| Element | First electron affinity (eV) |
|---|---|
| cerium (Ce) | 0.60 |
| mercury (Hg) | unbound |